DFT-HSE06 run on ZrAu2Ga (Fm-3m), (110) slab, 7.0 Å thick layer finished: vacuum work function = 4.37 eV
DFT-HSE06 run on C2H6BaN4O5 (P21/c) finished: calculated bandgap in the monolayer limit = 6.14 eV
r2SCAN+rVV10 shifted to the HSE06 gap run on RaSrTe2 (R-3m) finished: calculated onset–gap separation (E_onset − E_gap) = 0.52 eV, photon energy hν at the 10 per micron onset of direct absorption = 3.12 eV, linear absorption coefficient (direct transitions, 589 nm) = 0.00 per μm, ideal PCE at 0.5 μm absorber thickness (direct transitions only) = 4.1 %
r2SCAN+rVV10 run on Ge2SeS (P21/m) finished: percent expansion of the a axis for 1% volume expansion = 0.56, per cent change in b-axis length for a unit-cell volume change of 1 per cent = 0.00, axial strain εc (%) at a volume strain of 1% = 0.44
r2SCAN + spin-orbit coupling run on orthorhombic-I HfO2 (Pbca), holes finished: thermopower at 900 K for a doping level of 1e+18 cm⁻³ = 867 μV K⁻¹, thermopower at 900 K for a doping level of 1e+19 cm⁻³ = 668 μV K⁻¹, thermopower at 900 K for a doping level of 1e+20 cm⁻³ = 470 μV K⁻¹, thermopower at 900 K for a doping level of 1e+21 cm⁻³ = 276 μV K⁻¹
r2SCAN+U run on ZnNi4O5 (C2/m) finished: ρ_calc = 6.81 g cm⁻³, ΔE vs. competing phases = 25 meV per atom
r2SCAN+rVV10 with HSE06 band edges run on Ba3Al3As5 (R-3c), Al self-interstitial, at the chemical potential limit most favorable to the defect finished: formation energy with the Fermi level at midgap = 1.68 eV
DFT-r2SCAN run on YScNi2 (P4/mmm) finished: unscreened intraband plasma energy = 5.87 eV, lowest unscreened intraband plasma energy over electric-field directions = 5.81 eV, first (lowest) plasmon energy = 12.64 eV, −ε1/ε2 at 633 nm = 0.13, solar absorptance αs (opaque) = 41 %, T_vis of a 10 nm film = 40 %
DFT-HSE06 run on amorphous ZrO2, vacancy on the Zr site, site-averaged (remark: this method failed its lab check; a learned potential made the glass) finished: (2-/3-) thermodynamic transition level above the valence band edge = 2.42 eV, (2-/3-) thermodynamic transition level below the conduction band edge = 2.78 eV, (3-/4-) thermodynamic transition level above the valence band edge = 1.83 eV, (3-/4-) thermodynamic transition level below the conduction band edge = 3.38 eV, (2-/4-) thermodynamic transition level above the valence band edge = 2.13 eV, (2-/4-) thermodynamic transition level below the conduction band edge = 3.08 eV
DFT-r2SCAN run on Rb2LiPO4 (Cmc21) finished: cv at 298 K = 0.533 J/(g K)
r2SCAN+rVV10 run on CoVSe3 (Ama2) finished: in-plane electron mass = 2.1 mₑ, DOS effective mass md* of the conduction band = 5.0 mₑ, effective density of states in the conduction band at 300 K = 2.8e+20 cm⁻³, energy of the next same-spin conduction band above the lowest conduction band = 0.00 eV, effective mass of a hole (m*h) = 2.8 mₑ, in-plane hole effective mass m*h,∥ = 3.3 mₑ
DFT-r2SCAN run on TlAg2RhF6 (R-3) finished: DOS effective mass md* of the conduction band = 1.9 mₑ, effective density of states in the conduction band at 300 K = 6.4e+19 cm⁻³, E_CB2 − E_CB1 = 0.54 eV, effective mass of a hole (m*h) = 3.0 mₑ, hole DOS effective mass = 6.3 mₑ, valence band effective density of states Nv at 300 K = 4e+20 cm⁻³
DFT-HSE06 run on C13H9ClN2O4 (P-1) finished: calculated electronic band gap = 3.21 eV
DFT-r2SCAN run on TaNb2Mo3 (P2/m) finished: cell volume per atom = 16.7 A^3/atom
r2SCAN shifted to the HSE06 gap run on RaZnAsF (P4/nmm) finished: calculated onset–gap separation (E_onset − E_gap) = 1.52 eV, photon energy hν at the 10 per micron onset of direct absorption = 2.89 eV, linear absorption coefficient (direct transitions, 589 nm) = 0.59 per μm, ideal PCE at 0.5 μm absorber thickness (direct transitions only) = 6.4 %
DFT-HSE06 run on orthorhombic Bi2SiO5 (Cmc21), vacancy on the Bi sublattice (remark: further charges may be stable) finished: (2+/+) thermodynamic transition level above the valence band edge = 0.95 eV, (2+/+) thermodynamic transition level below the conduction band edge = 3.07 eV, (+/3-) thermodynamic transition level above the valence band edge = 1.30 eV, (+/3-) thermodynamic transition level below the conduction band edge = 2.72 eV
DFT-r2SCAN run on La3Tl (Pm-3m) finished: ρ_calc = 7.88 g cm⁻³, ΔE vs. competing phases = 3 meV per atom, cohesive energy (E_coh) = 3.79 eV atom⁻¹, density of states at the Fermi level = 1.13 per eV per atom
rVV10 run on Sb4Se3 (R-3m), at 1 GPa (remark: without LO-TO splitting) finished: top zone-centre optical mode = 183 cm⁻¹
r2SCAN+rVV10 run on Cu2MgSiTe4 (I-42m), evaluated at temperature T = 600 K finished: cubic anharmonic force as a percentage of the harmonic force at classical thermal displacements = 30, four-phonon scattering as a percentage of all scattering of heat-carrying phonons = 28, percent of lattice heat conduction due to interband phonon tunneling = 4
PET-MAD-S 1.6 (machine-learned potential) run on HfGe2 (Cmcm), (001) biaxial strain, ε = +1.5% finished: cell volume per atom = 18.1 A^3/atom [lab value: unstrained HfGe2 (Cmcm): volume 18.03 Å³/atom (diffraction)]
DFT-r2SCAN run on Ca3ZnAl3Si2 (P-62m) (remark: metallic, and in good metals electrons carry most of the heat) finished: Pugh's ductility index (B/G) = 1.41, longitudinal sound velocity = 6.53 km s⁻¹, transverse speed of sound = 3.94 km s⁻¹, average sound velocity = 4.35 km s⁻¹, Debye temperature = 475 K, κph,min = 1.1 W/(m·K)
r2SCAN+rVV10 run on TlMn2Se4 (P2/m) finished: EFG Vzz (Tl) = -10.5 ×10²¹ V/m², ηQ(Tl) = 0.14
DFT-r2SCAN run on Ti2Mo2C3 (C2/m) finished: magnetization M = 0.00 μB per atom
DFT-HSE06 run on Fe2RhCl8 (Cm) finished: highest Fe on-site moment magnitude within atom-centered spheres = 3.90 Bohr magnetons, highest Cl on-site moment magnitude within atom-centered spheres = 0.21 Bohr magnetons
DFT-r2SCAN run on Sc5RhAl4 (P4/mmm) finished: ħω_p = 3.41 eV, Fermi-surface rms average of vF = 4.47 ×10⁵ m/s, ρ0 × λ = 20.2 ×10⁻¹⁶ Ω m², lowest free-carrier plasma energy = 2.62 eV, maximum plasma frequency = 3.75 eV, resistivity × MFP along the best axis = 16.8 ×10⁻¹⁶ Ω m²
DFT-r2SCAN run on Sc3Hf3TaN8 (R-3m) finished: reflectance dip wavelength = 640 nm, R_min at the reflectivity dip = 3 %
DFT-HSE06 run on beta-Si3N4, defect pair of a Si-on-N antisite and a P-for-Si substitution (remark: P_Si–Si_N(+2) can rearrange into a lower defect; the host may rearrange around P_Si–Si_N(+2); P_Si–Si_N can rearrange into a lower defect; shallow levels aren't counted) finished: q_max (most positive stable charge) = 2 e
r2SCAN+rVV10 run on YB3O6 (Pbcn), (100) slab finished: E_vac − E_VBM = 7.85 eV
r2SCAN+rVV10 run on ordered AgTe0.5Se0.5 (Cm) finished: ρ_calc = 6.63 g cm⁻³, ΔE vs. competing phases = 104 meV per atom, cohesive energy (E_coh) = 2.88 eV atom⁻¹, density of states at the Fermi level = 0.20 per eV per atom
DFT-HSE06 run on RbNa(NH2)2 (Pnma) finished: calculated electronic band gap = 3.55 eV
r2SCAN+U run on Sr3TiVO7 (I4mm) finished: shear elastic modulus = 85.6 GPa, modulus of elasticity in tension = 216 GPa, Poisson's ratio = 0.26, ρ_calc = 5.13 g cm⁻³, bulk modulus = 149 GPa, A^U = 0.12
DFT (LDA) run on IrAl3 (Cmcm), (001) slab, 12.7 Å thick layer finished: N(E) within ~0.2 eV of EF = 0.433 states/eV per atom